Computed values

With optB88-vdW, we obtain for orthorhombic RbAuSe (Cmcm) a mean atomic volume of 32.7 Å³/atom. Experiment gives it a volume of 31.76 Å³/atom (diffraction). Calculations on a Li_Sr center in orthorhombic SrThBr₆ (Pmma) (in the growth environment that most promotes this defect) with r²SCAN+rVV10 with HSE06 band edges (remark: further charges may be stable) yield an E_f(q = +1, E_F = E_VBM) of 1.45 eV, an E_f(q = 0, E_F = E_VBM) of 1.61 eV and an E_f(q = -1, E_F = E_VBM) of 2.80 eV.